{"compound": "rhombohedral Ca1 Fe4 O8 Zn1", "space_group": "R3m, #160", "method": "r²SCAN", "largest atomic moment [μB]": 3.84, "magnetisation [T]": 0.74, "lead of parallel spins over the best other order [meV per magnetic atom]": -194}
{"compound": "tetragonal Cr1 H4 Li4 O1", "space_group": "I4/m, #87", "method": "r²SCAN", "largest atomic moment [μB]": 1.47, "magnetisation [T]": 0.00, "lead of parallel spins over the best other order [meV per magnetic atom]": -142}
{"compound": "orthorhombic Ni3 O6 Pb1", "space_group": "Cmcm, #63", "method": "r2SCAN+rVV10", "largest atomic moment [μB]": 1.56, "magnetisation [T]": 0.00, "lead of parallel spins over the best other order [meV per magnetic atom]": -8}
{"compound": "orthorhombic Cl1 Co1 Cu1 Se1", "space_group": "I2₁2₁2₁, #24", "method": "r²SCAN", "largest atomic moment [μB]": 2.29, "magnetisation [T]": 0.00, "lead of parallel spins over the best other order [meV per magnetic atom]": -72}
{"compound": "tetragonal Mn2 Na1 P2", "space_group": "I4/mmm, #139", "method": "r²SCAN", "largest atomic moment [μB]": 3.41, "magnetisation [T]": 0.00, "size of the spin polarisation at Fermi level [%]": 0.0, "lead of parallel spins over the best other order [meV per magnetic atom]": -298}
{"compound": "cubic Be1 Mn1", "space_group": "Pm3̄m, #221", "method": "r²SCAN", "largest atomic moment [μB]": 2.79, "magnetisation [T]": 1.59, "size of the spin polarisation at Fermi level [%]": 53, "lead of parallel spins over the best other order [meV per magnetic atom]": 53}
{"compound": "tetragonal Br2 Cl2 Cu1 K2", "space_group": "I4/mmm, #139", "method": "r2SCAN+rVV10", "remark": "the magnetic order is undecided", "largest atomic moment [μB]": 0.51, "magnetisation [T]": 0.06, "size of the spin polarisation at Fermi level [%]": 56, "lead of parallel spins over the best other order [meV per magnetic atom]": 1}
{"compound": "Y2Mn7O10", "space_group": "Pm", "method": "r2SCAN+U", "remark": "the magnetic order is undecided", "largest atomic moment [μB]": 4.17, "magnetisation [T]": 0.22, "lead of parallel spins over the best other order [meV per magnetic atom]": -129}
{"compound": "Co2Fe3AlO8", "space_group": "R3m", "lab value": "CoAl0.5Fe1.5O4 (alloy, spinel, Fd-3m): ordered moment 3.81 μB (for Fe, 295 K, octahedral B site, neutron diffraction)", "method": "PBE+U", "largest atomic moment [μB]": 3.88, "magnetisation [T]": 1.16, "lead of parallel spins over the best other order [meV per magnetic atom]": -79}
{"compound": "tetragonal Co1 Mn3 Te4", "space_group": "I4̄2m, #121", "method": "r2SCAN+rVV10", "largest atomic moment [μB]": 4.33, "magnetisation [T]": 0.10, "lead of parallel spins over the best other order [meV per magnetic atom]": -147}
{"compound": "Nb2Mn3Ir5", "space_group": "P4/m", "method": "PBE", "largest atomic moment [μB]": 3.08, "magnetisation [T]": 0.00, "size of the spin polarisation at Fermi level [%]": 0.0, "lead of parallel spins over the best other order [meV per magnetic atom]": -303}
{"compound": "Cr5O4F8", "space_group": "Cm", "method": "r2SCAN+U", "largest atomic moment [μB]": 2.38, "magnetisation [T]": 0.89, "size of the spin polarisation at Fermi level [%]": 100, "lead of parallel spins over the best other order [meV per magnetic atom]": 5}
{"compound": "orthorhombic NaMnF₃ (sodium manganese trifluoride)", "space_group": "Fdd2, #43", "method": "r2SCAN+U", "largest atomic moment [μB]": 4.27, "magnetisation [T]": 0.81, "lead of parallel spins over the best other order [meV per magnetic atom]": 1}
{"compound": "orthorhombic LiMnPO₄ (lithium manganese phosphate)", "space_group": "Pna2₁, #33", "lab value": "LiMnPO4 (olivine, Pnma): ordered moment 5.2 μB (for Mn, neutron diffraction)", "method": "HSE06", "largest atomic moment [μB]": 4.13, "magnetisation [T]": 0.00, "lead of parallel spins over the best other order [meV per magnetic atom]": -3}
{"compound": "tetragonal Ba₂FeMoO₆ (barium iron molybdate)", "space_group": "P4/mmm, #123", "lab value": "Ba2FeMoO6 (Fm-3m): ordered moment 4.1 μB (for Fe, 10 K, neutron powder diffraction), saturation moment per atom 0.372 μB (polycrystal, 10 K, SQUID magnetometry)", "method": "r²SCAN", "remark": "the magnetic order is undecided", "largest atomic moment [μB]": 3.78, "magnetisation [T]": 0.35, "size of the spin polarisation at Fermi level [%]": 100, "lead of parallel spins over the best other order [meV per magnetic atom]": 0.5}
{"compound": "LiGdSiO4", "space_group": "I-4", "method": "PBE", "largest atomic moment [μB]": 6.86, "magnetisation [T]": 0.00, "lead of parallel spins over the best other order [meV per magnetic atom]": -0.4}